CoAs2 (P21/c): theory against experiment

Band gap: calculated: v2-sregTM 0.15 eV; LC-ωPBE 3.88 eV; PBEsol 0.15 eV; PBE 0.16 eV; HSEsol 0.26 eV; DD-r2SCANH with spin-orbit coupling 0.34 eV; r²SCAN 0.24 eV; OFR2 0.19 eV; PBEsol+DMFT 0.00 eV; r2SCAN+rVV10 0.23 eV; HSE06 0.27 eV | measured: 0.35 eV (thermal gap, approximate)
Density: calculated: r²SCAN 7.54 g/cm³; PBE 7.38 g/cm³; r2SCAN+rVV10 7.61 g/cm³; PBEsol 7.687 g/cm³ | measured: 7.479 g/cm³ (deformed marcasite, 299 K); 7.2 g/cm³; 7.477 g/cm³ (Co-safflorite, monoclinic, 299 K, X-ray cell volume)
Entropy at 300 K: calculated: PET-OMAD-S (machine-learned potential) 81.33 J/(K mol CoAs2); PBEsol 78.15 J/(K mol CoAs2); r²SCAN 77.85 J/(K mol CoAs2) | measured: 92.9 J/(mol K) (standard entropy, 298 K)
Lattice thermal conductivity at 300 K: calculated: Boltzmann equation in r2SCAN 27.8 W/(m K); PET-OMat-S (machine-learned potential) 18.96 W/(m K); Boltzmann equation in r2SCAN+rVV10 29.74 W/(m K); r²SCAN 27.58 W/(m K); PBEsol 26.97 W/(m K); Boltzmann equation in PET-MAD, on a structure that the potential relaxed and DFT didn't, by the Boltzmann equation in a learned potential 24.43 W/(m K) | measured: 11.7 W/(m K) (thermal conductivity, polycrystal, 300 K, total thermal conductivity)
Volume: calculated: PBE 15.66 Å³/atom; r2SCAN+rVV10 15.17 Å³/atom; MACE-MPA-0 (machine-learned potential) 15.68 Å³/atom; PET-OMat-S (machine-learned potential) 15.67 Å³/atom; LDA 14.73 Å³/atom; optB88-vdW 16.1 Å³/atom; PET-OMAD-S (machine-learned potential) 15.11 Å³/atom; PBEsol 15.03 Å³/atom; r²SCAN 15.33 Å³/atom; SevenNet-l3i5 (machine-learned potential) 15.75 Å³/atom | measured: 15.42 Å³/atom (diffraction); 15.42 Å³/atom (diffraction)
Formation energy: calculated: PBE -0.322 eV/atom; PET-OMat-S (machine-learned potential) -0.309 eV/atom; r2SCAN+rVV10 -0.31 eV/atom; SevenNet-l3i5 (machine-learned potential) -0.345 eV/atom; PBEsol -0.392 eV/atom; r²SCAN -0.277 eV/atom | measured: -92.1 kJ/mol, or -0.318 eV/atom (formation enthalpy)